Sr3V2O8 [R-3m] was studied in r2SCANh, where its calculated least direct gap equals 5.23 eV, its density equals 4.51 g/cm³ and its energy above competing phases equals -84 meV/atom. As measured, Sr3V2O8 (R-3m) has an optical gap of 3.75 eV (powder, diffuse reflectance edge).
Within hybrid DFT (HSE06), monoclinic Br1 Cs1 F2 Ge1 [P2$_1$/m] is found to have a calculated least direct gap of 4.62 eV and a calculated band gap with spin-orbit coupling of 4.58 eV.
Within r2SCAN+U+rVV10, ZnCoCl4 [C2221] is found to have a calculated least direct gap of 3.56 eV.
Within DFT (r2SCAN), Rb2KIrF6 [Fm-3m] is found to have a calculated least direct gap of 3.15 eV and a calculated band gap with spin-orbit coupling of 2.83 eV.
monoclinic C$_{12}$H$_{18}$BaN$_8$O$_{10}$ [C2] was studied in hybrid DFT (HSE06), where its calculated least direct gap equals 4.20 eV and its calculated band gap with spin-orbit coupling equals 4.19 eV.
ZnCoO3 [P-1] was studied in hybrid DFT (HSE06), where its calculated least direct gap equals 2.45 eV.
trigonal In4 S9 Sb2 [P$\bar{3}$c1] was studied in hybrid DFT (HSE06), where its calculated least direct gap equals 1.54 eV and its calculated band gap with spin-orbit coupling equals 1.42 eV.
rock-salt lithium bromide [Fm$\bar{3}$m] was studied in DFT-LDA, where its calculated least direct gap equals 5.14 eV. Measurements on LiBr (Fm-3m) find a band gap of 7.6 eV (NaCl structure).